DFT results

Ca1 F6 Ga1 Li1 (P-31c) | DFT-r2SCAN | shear modulus: 35.1 GPa | Young's modulus: 90.4 GPa | Poisson ratio: 0.29 | density: 3.53 g/cm³ | hydrostatic bulk modulus: 71.1 GPa | universal anisotropy index: 1.1
Ba2 Bi1 O6 V1 (Cmc2_1), negative charge carriers (e⁻) | HSE06 + SOC | Seebeck coefficient at 300 K (doping 1e+18 per cm³): -594 μV/K | Seebeck coefficient at 300 K (doping 1e+19 per cm³): -396 μV/K | Seebeck coefficient at 300 K (doping 1e+20 per cm³): -202 μV/K | Seebeck coefficient at 300 K (doping 1e+21 per cm³): -30 μV/K
Ag1 Al1 Cu1 Fe1 S4 (I-4), 1/1 superlattice | DFT-PBEsol (remark: not the ground state) | volume: 19.0 Å³ per atom
Cs4 H10 Mg3 (Cmce), 300 K | DFT-r2SCAN | cubic forces at classical thermal displacements percent of harmonic: 22 | four phonon percent of heat carrying phonons scattering: 14 | tunnelling percent of conductivity: 10
S1 Se2 Sr3 (Immm) | r²SCAN+rVV10 | electron mass (along b): 0.38 m_e | electron mass (along a): 0.41 m_e | electron mass (along c): 0.42 m_e
1L-MoSi2N4/1L-Bi2Te2Se | r²SCAN+rVV10 | binding energy: 16.02 meV/Å² | spacing: 3.523 Å | interface dipole: -0.152 eV
Cu1 H4 O12 S2 Tb2 (P2_1/c) | DFT-r2SCAN | highest phonon frequency: 3763 cm-1 | highest longitudinal phonon frequency at gamma: 3762 cm-1 | mean phonon frequency: 688 cm-1 | Debye temperature of the mean phonon frequency: 1320 K | widest phonon gap: 2309 cm-1 | zero point energy: 127.9 meV/atom
In1 O1 Sc2 (R-3m) | DFT (LDA) | density of states within about 0.2 eV of the Fermi level: 0.312 states/eV per atom | mean Fermi velocity: 5.140 10⁵ m/s
Cd1 Mg4 Se4 Te1 (Imm2) | PET-OMat-S (machine-learned potential) | formation energy: -1.06 eV per atom
Bi2 Co2 Nb1 Sc1 (Pmn2_1), (001) facet, terminated by Co over ScBi | DFT-r2SCAN | work function: 3.66 eV
C28H34N4O4 (P-1) | r²SCAN+rVV10 | electron mass (at 10° from [110]): 30 m_e
Ga1 In1 O4 Zn1 (P2/m), vacancy-tin pair (VZn–SnGa), compositionally ordered alloy | DFT-HSE06 (remark: shallow levels aren't counted) | lowest stable charge: -1 e
Ba8 Bi4 F2 O1 (I4/mmm), negative charge carriers (e⁻) | HSE06 + SOC | Seebeck coefficient at 600 K (doping 1e+18 per cm³): -136 μV/K | Seebeck coefficient at 600 K (doping 1e+19 per cm³): -308 μV/K | Seebeck coefficient at 600 K (doping 1e+20 per cm³): -133 μV/K
Ni1 Pt6 V2 (Fmmm) | DFT-r2SCAN | formation energy: -0.47 eV per atom
I3 Y1 (R-3) | MACE-MPA-0+D3(BJ) (machine-learned potential) | volume: 41.5 Å³ per atom; vs measured: volume 42.23 Å³/atom (293 K, diffraction)
B2 F8 K1 Rb1 (R-3m) | r²SCAN shifted to the HSE06 gap | refractive index at long wavelengths: 1.35 | electronic permittivity: 1.83 | refractive index at 589 nm: 1.36 | birefringence at long wavelengths: 0.000 | birefringence at 589 nm: 0.000 | Abbe number: 150
Mg1 O6 Rh1 Sr2 (I4/m), (100) facet, t_film = 11.0 Å | DFT-r2SCAN (remark: not the ground state) | density of states within about 0.2 eV of the Fermi level: 0.259 states/eV per atom | spin polarisation near the Fermi level: -99.65 % | largest spin moment on one atom: 1.126 μB
B2 Be1 C2 (P-3m1) | DFT-HSE06 | calculated least direct gap: 2.59 eV
double perovskite Sr2NiUO6 | r²SCAN+U and HSE06 | strongest infrared line: 546 cm-1 | strongest infrared line's intensity: 1483 km/mol | total infrared intensity: 7557 km/mol | highest polar longitudinal frequency: 692 cm-1
bulk Janus 3R-MoSeS, S–Se exchange defect, charge: 0 | r²SCAN+rVV10 | energy to exchange two nearby atoms: -0.05 eV
SnO(001) covered by Pd7Se4(100) | r²SCAN+rVV10 | shortest distance across: 2.58 Å | interface dipole: 0.98 eV
Mg5Pd4Zn (P4/mmm) | DFT-r2SCAN | nearest neighbours (Mg–Pd): 2.72 Å | nearest neighbours (Mg–Zn): 2.82 Å
Ca2 O6 Sb1 Sc1 (P2_1/m) | DFT-r2SCAN | quadrupole coupling size (Sb): 214 MHz | highest NQR line (Sb): 64.1 MHz
Co4 La1 Sn6 (I-42m) | DFT-r2SCAN | mean Bader basin volume (La): 21.6 Å³ | mean Bader basin volume (Co): 14.1 Å³ | mean Bader basin volume (Sn): 22.4 Å³